Crystal	Space group	Case	Functional	Remark	Cell volume per atom [Å³/atom]	observed
stannite Cu2HgGeTe4	I-42m, No. 121	-	r²SCAN+rVV10	-	28	-
Ba2IrCuAl4	Amm2, No. 38	-	r2SCAN	-	24	-
Y3Se2	R-3c	-	PBEsol	-	26	-
stannite Cu2ZnGeSe4	I-42m	+2% biaxial strain in the (100) plane	SevenNet-0+D3(BJ) (machine-learned potential)	-	22	unstrained Cu2ZnGeSe4 (I-42m): volume = 21.73 Å³/atom (diffraction)
C2H6Hg	P21/c, No. 14	-	PET-MAD-S 1.6+D3(BJ) (machine-learned potential)	-	11	-
Zn3In2S6	P3m1, No. 156	-	r²SCAN+rVV10	-	21	volume = 22.29 Å³/atom (diffraction)
BaZrN2	I-42d, No. 122	-	r2SCAN	-	19	-
C29H23OP	Cc	at 2 GPa	r²SCAN+D3(BJ)	doubtful: the cell isn't fully relaxed	9	C29H23OP (Cc) at ambient pressure: volume = 10.57 Å³/atom (273 K, diffraction)
ordered PuSb0.75P0.25	Pm-3m, No. 221	-	r2SCAN	-	29	-
Hf3NbSi4As4	C2/m, No. 12	-	r2SCAN	-	17	-
Pb4CdSTe4	R-3m, No. 166	ε_[1-100] = +3%, uniaxial	PBEsol	-	31	-
Ta2MnB4	Immm, No. 71	-	r2SCAN	-	10	-
BiRh(SeO3)3	P212121	-	r2SCAN	-	15	-
LaAuAgGe2	I-4m2, No. 119	-	PBEsol	-	20	-
Al4BNAs4	R3m	-	PET-OMat-S (machine-learned potential)	-	19	-
SiC	P3m1	-3% uniaxial strain along [11-20]	HSE06	-	10	unstrained SiC (R3m): volume = 10.36 Å³/atom (diffraction)